Computed values

Compound	Symmetry	System	Theory	Result	experiment
RhAl3	Pm-3m	-	PBEsol	lowest optical phonon at the zone centre (negative if imaginary) 140.1 cm⁻¹; mean linear thermal expansion coefficient at 300 K 14.58 10⁻⁶/K; mean Grüneisen parameter at 300 K 2.448; heat capacity at constant pressure at 300 K 92.88 J/(mol K); entropy at 298.15 K 107.92 J/(mol K)	-
Ca3WO6	R-3	-	PBEsol, quasi-harmonic to first order, at constant pressure	heat capacity at constant pressure at 300 K by PBEsol 198 J/(mol K)	-
wurtzite AlN	P63mc	at 20 GPa	LDA	lowest optical phonon at the zone centre (negative if imaginary) 236.7 cm⁻¹; mean linear thermal expansion coefficient at 300 K 1.457 10⁻⁶/K; thermal expansion coefficient across the c axis at 300 K 1.879 10⁻⁶/K; thermal expansion coefficient along the c axis at 300 K 0.613 10⁻⁶/K; mean Grüneisen parameter at 300 K 0.510; heat capacity at constant pressure at 300 K 27.76 J/(mol K)	AlN (P63mc) at ambient pressure: linear thermal expansion coefficient 2.227 10⁻⁶/K (along c, 300 K, handbook value), heat capacity 30.2 J/(mol K) (ceramic, 300 K); AlN (hexagonal, P63mc) at ambient pressure: linear thermal expansion coefficient 4.8 10⁻⁶/K (293 to 773 K); AlN (wurtzite, P63mc) at ambient pressure: linear thermal expansion coefficient 5.3 10⁻⁶/K (in the basal plane, 293 to 1073 K, X-ray diffraction)
Ni2VS4	C2/m	double counting: fixed, kelvin: 600	PBEsol+DMFT at 600 K with a fixed double counting	magnetic ions' share of the states at the poorer edge of the gap by DMFT, taken as 0 if there is no gap or a wide band sets it 0.0 %; electronic heat capacity coefficient by DMFT 21.0 mJ/(mol K²)	-
trisodium phosphate (Na3PO4)	I-42m	-	a learned potential, harmonic, at constant volume, on a structure that the potential relaxed and DFT didn't	harmonic heat capacity at 298 K by a learned potential 145.6 J/(mol K)	Na3PO4 (tetragonal, P-421c): heat capacity 153.47 J/(mol K) (298 K)
K3Mn2O8	R-3m	-	PBEsol+DMFT at 600 K	magnetic ions' share of the states at the poorer edge of the gap by DMFT, taken as 0 if there is no gap or a wide band sets it 0.0 %; electronic heat capacity coefficient by DMFT 46 mJ/(mol K²)	-
NiAs-type cobalt(II) selenide (CoSe)	-	double counting: fixed, kelvin: 600	PBEsol+DMFT at 600 K with a fixed double counting	magnetic ions' share of the states at the poorer edge of the gap by DMFT, taken as 0 if there is no gap or a wide band sets it 0.0 %; electronic heat capacity coefficient by DMFT 14.8 mJ/(mol K²)	-
ordered Si0.5Sn0.5	P-6m2	-	PET-OMAD-S (machine-learned potential)	lowest optical phonon at the zone centre (negative if imaginary) 45.21 cm⁻¹; mean linear thermal expansion coefficient at 300 K 5.243 10⁻⁶/K; thermal expansion coefficient across the c axis at 300 K 5.678 10⁻⁶/K; thermal expansion coefficient along the c axis at 300 K 4.373 10⁻⁶/K; mean Grüneisen parameter at 300 K 0.646; heat capacity at constant pressure at 300 K 22.52 J/(mol K)	-